First-principles data

Task: estimate the DFT-PBE result for TiGeO3 (space group C2/m).
Answer: crystal density 3.32 g/cc and cohesion energy 5.95 eV/atom

Q: What does DFT (r2SCAN) give for FrBa2NpO6 (space group P2_1) (spin-unpolarized)?
A: The crystal density is 7.23 g/cc.

Task: estimate the DFT (r2SCAN) result for SrAuAl3 (space group I4mm).
Answer: crystal density 5.67 g/cc, cohesion energy 3.74 eV/atom and N(E_F) 0.35 per eV per atom

Task: estimate the DFT (r2SCAN) result for SrAlGeH (space group P3m1).
Answer: crystal density 4.02 g/cc, signed distance to the hull of all other phases (positive above) -60 meV/atom and cohesion energy 3.51 eV/atom

Task: estimate the r2SCAN+U+rVV10 result for brownmillerite Ca2MnFeO5.
Answer: crystal density 4.11 g/cc and signed distance to the hull of all other phases (positive above) 9 meV/atom

Task: estimate the DFT (r2SCAN) result for MgPtGa (space group F-43m).
Answer: crystal density 8.65 g/cc, signed distance to the hull of all other phases (positive above) 92 meV/atom, cohesion energy 4.10 eV/atom and N(E_F) 0.42 per eV per atom

Task: estimate the r2SCAN+D4 result for ScOI (scandium oxyiodide) (space group C2/m).
Answer: crystal density 4.61 g/cc and signed distance to the hull of all other phases (positive above) -18 meV/atom

In the lab, ScPt2Sn (Fm-3m) shows a = 6.514 Å (diffraction).
Task: estimate the DFT-PBEsol result for ScPt2Sn (space group Fm-3m).
Answer: crystal density 13.19 g/cc, average nearest-neighbor distance 2.829 Å, lattice constant a 6.533 Å and average distance from the Pt site to its 8 nearest neighbors 2.829 Å

Q: What does r2SCAN+rVV10 give for Na2CoIrS4 (space group P2/m)?
A: The crystal density is 5.27 g/cc, the signed distance to the hull of all other phases (positive above) is 18 meV/atom and the cohesion energy is 4.23 eV/atom.

Q: What does r2SCAN+rVV10 give for PbNb(BF4)F6 (space group P1)?
A: The crystal density is 4.65 g/cc, the signed distance to the hull of all other phases (positive above) is 24 meV/atom and the cohesion energy is 5.05 eV/atom.

Q: What does DFT (r2SCAN) give for Ru3Os9B14H2 (space group P3m1)?
A: The crystal density is 13.65 g/cc, the signed distance to the hull of all other phases (positive above) is 36 meV/atom, the cohesion energy is 6.78 eV/atom and the N(E_F) is 0.28 per eV per atom.

In experiments on MnSO4·H2O (C2/c), the density is 2.95 g/cm³ (monoclinic, 298 K).
Q: What does r2SCAN+U give for MnSO4·H2O (space group C2/c)?
A: The crystal density is 2.91 g/cc and the signed distance to the hull of all other phases (positive above) is -17 meV/atom.

Task: estimate the DFT (r2SCAN) result for Li2TaAs2 (space group P-3m1).
Answer: crystal density 6.71 g/cc, cohesion energy 3.96 eV/atom and N(E_F) 0.45 per eV per atom

Q: What does DFT (r2SCAN) give for Na5Bi2H (space group C2/m)?
A: The crystal density is 4.19 g/cc, the signed distance to the hull of all other phases (positive above) is 107 meV/atom and the N(E_F) is 0.00 per eV per atom.

Q: What does DFT-PBEsol give for CaCoGe2 (space group Cmcm)?
A: The crystal density is 5.69 g/cc and the N(E_F) is 0.58 per eV per atom.

Q: What does DFT (r2SCAN) give for Cu3Zn2V2O10 (space group P-3m1)?
A: The crystal density is 3.27 g/cc and the cohesion energy is 4.77 eV/atom.